Crystal, Symmetry, Functional, Remark, Result, experiment
cesium potassium iron iodide CsKFe₂I₈, No. 12, r2SCAN+U+rVV10, -, computed smallest valence-to-conduction band separation at the same k-point 1.47 eV; computed band gap in the presence of spin-orbit coupling 1.29 eV, -
silver rhenium bromide Ag₂ReBr₆, No. 148, HSE, -, computed smallest valence-to-conduction band separation at the same k-point 2.39 eV, -
promethium terbium indium telluride Pm₂TbIn₃Te₆, No. 12, HSE, 4f levels left out, computed smallest valence-to-conduction band separation at the same k-point 1.07 eV, -
LuVO4, P4/nbm, r²SCAN, -, computed smallest valence-to-conduction band separation at the same k-point 2.49 eV, LuVO4 (I41/amd): band gap 3.87 eV (luminescence excitation spectra)
cesium beryllium bromide CsBeBr₃, No. 12, HSE, -, computed smallest valence-to-conduction band separation at the same k-point 6.19 eV; computed band gap in the presence of spin-orbit coupling 6.09 eV, -
Tl₂MnBr₂Cl₂, No. 12, HSE, -, computed smallest valence-to-conduction band separation at the same k-point 3.93 eV; computed band gap in the presence of spin-orbit coupling 3.50 eV, -
HBO₂, No. 9, HSE, -, computed smallest valence-to-conduction band separation at the same k-point 9.40 eV, -
tungsten molybdenum sulfide WMo₂S₆, No. 63, HSE06+D3, -, computed smallest valence-to-conduction band separation at the same k-point 1.49 eV; ρ 6.28 g/cm^3; formation energy with respect to competing phases 0 meV per atom, -